DFT results

According to r²SCAN, RbMgCuTe2 (#119) (+3% axial strain in the [110] direction) has a volume of 30 Å³/atom.
At the MS0 level, TaRuNiCu (Pmmm) (-0.8% biaxial strain in the (001) plane) shows a volume of 13 Å³/atom.
According to r²SCAN, Mg2GaSbN4 (Pmn21) has a volume of 13 Å³/atom.
At the r²SCAN level, La2Ir2Ni (#71) (under biaxial strain of +1.5% in the (001) plane) shows a volume of 21 Å³/atom.
According to r²SCAN, Zr5S4 (#87) (under biaxial strain of +0.75% in the (001) plane) has a volume of 21 Å³/atom.
According to PBEsol, Mg3HgZn4S8 (P3m1) has a volume of 21 Å³/atom.
According to r²SCAN+rVV10, α-bismuth telluride has a volume of 35 Å³/atom. In experiments on Bi2Te3 (R-3m), the volume is 33.95 Å³/atom (diffraction).
According to r²SCAN, CaCuZn6 (#123) has a volume of 17 Å³/atom.
According to r²SCAN, La2RuIn3 (#194) has a volume of 24 Å³/atom.
At the r²SCAN level, B11 ZrAg (#129) shows a volume of 20 Å³/atom. Experimentally, it has a volume of 19.85 Å³/atom (diffraction).
According to r²SCAN+rVV10, SnSbSe2Cl (#62) has a volume of 29 Å³/atom.
At the LDA level, HgAt (#225) shows a volume of 33 Å³/atom.
According to rVV10, NbS2 (R-3m) has a volume of 20 Å³/atom.
At the r²SCAN level, La2Ru2Sn (#15) shows a volume of 24 Å³/atom.
According to PET-OMat-S (machine-learned potential), Ni4TiGe3 (Im-3m) has a volume of 13 Å³/atom.
According to r²SCAN+rVV10, Co2Sc2Se5 (#8) has a volume of 23 Å³/atom.